We ran r²SCAN on trilithium heptaphosphide (Li₃P₇) in P2₁2₁2₁ (at 300 K) and found that its frequency below which heat is carried (50%) is 31 cm-1 and its frequency below which heat is carried (90%) is 80 cm-1.
We ran r2SCAN+rVV10 with HSE06 band edges on the YBO₃ (100)/cubic GeTe (100) interface and found that its valence offset (film less substrate) is -3.76 eV and its conduction offset (film less substrate) is 3.08 eV.
When In₂ScLiCl₆ in Fm3̄m is calculated with r2SCAN+rVV10, the highest NQR line (Cl) is 4.32 MHz.
We ran r2SCAN+U on BaVO(H₂PO₄)(PO₄)·H₂O in P2₁/c (remark: the magnetic order is undecided) and found that its magnetic moment is 0.06 μB per atom.
We ran r2SCAN+rVV10 with HSE06 band edges on a H interstitial defect (Hᵢ) in tungsten sulfide selenide (WSeS) in P6̄m2 (in the growth that favours it most) and found that its formation energy with Fermi level in mid gap is 1.38 eV.
We ran r²SCAN on Pd₃IrSr₂Ge₄ in P4̄m2 and found that its states at Fermi level with spin-orbit coupling is 0.45 per eV per atom.
When SnTi₃N₂ in P6₃/mmc is calculated with r²SCAN, the interband ε2 (0.5 eV) is 72, the interband ε2 (0.75 eV) is 68, the interband ε2 (1 eV) is 44, the interband ε2 (1.25 eV) is 54, the interband ε2 (1.5 eV) is 30 and the interband ε2 (2 eV) is 21.
When CuIrBa in C2/m is calculated with PET-OMat-S (machine-learned potential), the volume is 25.2 Å³ per atom.
When PdMg₃Y₃Si₂ in P6̄2m is calculated with r²SCAN, the field gradient Vzz (Y) is -2.68 ×10²¹ V/m², the field gradient's asymmetry (Y) is 0.06, the field gradient Vzz (Mg) is 0.90 ×10²¹ V/m², the field gradient's asymmetry (Mg) is 0.80, the quadrupole coupling size (Mg) is 4.35 MHz and the highest NQR line (Mg) is 1.19 MHz.
We ran r2SCAN+rVV10 on Sc₅Te₄Se₄ in C2/m and found that its shear modulus is 23 GPa and its Young's modulus is 57 GPa.
We ran r²SCAN on InIrRuSc in Pmmm and found that its wavelength (dip in reflectance) is 440 nm and its reflectance (dip in reflectance) is 43 %.
When a Si dopant on an Al site (SiAl) in AlK₃P₂ in P1̄ (site 2i at 0.34 0.61 0.99) is calculated with DD-RSH-CAM (remark: further charges may be stable), the transition level above valence band (+1/0) is 1.63 eV and the transition level below conduction band (+1/0) is 0.27 eV.
When C₃₂H₃₄N₂O₂S₂ in P1̄ is calculated with r2SCAN+rVV10, the field gradient Vzz (O) is -14.1 ×10²¹ V/m², the field gradient's asymmetry (O) is 0.15, the quadrupole coupling size (O) is 8.74 MHz, the highest NQR line (O) is 2.61 MHz, the field gradient Vzz (N) is -8.45 ×10²¹ V/m² and the field gradient's asymmetry (N) is 0.13.
We ran r2SCAN+U shifted to the HSE06 gap on Y2CoCrO6 in P21/c and found that its refractive index at long wavelengths is 2.20, its electronic permittivity is 4.85, its refractive index at 589 nm is 2.28, its birefringence at long wavelengths is 0.036, its birefringence at 589 nm is 0.042 and its Abbe number is 19.
When MgSc₆Te₂ in P6̄2m is calculated with r²SCAN, the site moments (Mg) is 0.03 μB.
When Rh₃Mg₂Sb₂ in R3m is calculated with r²SCAN, the permittivity at 633 nm (ε1) is -4.2 and the permittivity at 633 nm (ε2) is 13.
When RhMg₇ in R3̄m is calculated with r²SCAN, the interband ε2 (0.5 eV) is 59, the interband ε2 (0.75 eV) is 36, the interband ε2 (1 eV) is 33, the interband ε2 (1.25 eV) is 35, the interband ε2 (1.5 eV) is 29 and the interband ε2 (2 eV) is 19.
When Ge₃S₃Se₂Te in P3m1 is calculated with r2SCAN+rVV10, the formation energy is -0.19 eV per atom.
We ran r²SCAN on NaSr3Be3(BO3)3F4 in R3m and found that its mean Bader charge (Na) is 0.90 e, its mean Bader charge (Sr) is 1.71 e, its mean Bader charge (Be) is 1.76 e, its mean Bader charge (B) is 2.41 e, its mean Bader charge (O) is -1.67 e and its mean Bader charge (F) is -0.88 e.
When SrNiGe in P213 is calculated with r²SCAN, the colour CIELAB (L*) is 79, the colour CIELAB (a*) is -2, the colour CIELAB (b*) is 4 and the colour CIELAB (C*) is 4.
When cubic antiperovskite Na₃OCl is calculated with r²SCAN, the field gradient Vzz (Na) is -4.82 ×10²¹ V/m², the field gradient's asymmetry (Na) is 0.00, the quadrupole coupling size (Na) is 12.1 MHz, the highest NQR line (Na) is 6.06 MHz, the field gradient Vzz (O) is 0.00 ×10²¹ V/m² and the field gradient Vzz (Cl) is 0.00 ×10²¹ V/m².
We ran r²SCAN on NiCuAsS₂ in Cmc2₁ (remark: metallic, and in good metals electrons carry most of the heat) and found that its bulk over shear modulus is 2.50, its longitudinal sound speed is 5.50 km/s, its transverse sound speed is 2.81 km/s, its mean sound speed is 3.15 km/s, its Debye temperature is 372 K and its minimum lattice thermal conductivity is 0.97 W/(m K).
When V₃NbMn₂O₁₂ in P1 is calculated with r2SCAN+U, the electron effective mass is 6.40 electron masses.
We ran rev-vdW-DF2 on tetragonal barium dioxide in I4/mmm and found that its volume is 16.5 Å³ per atom. In experiments on it, the volume is 16.33 Å³/atom (diffraction).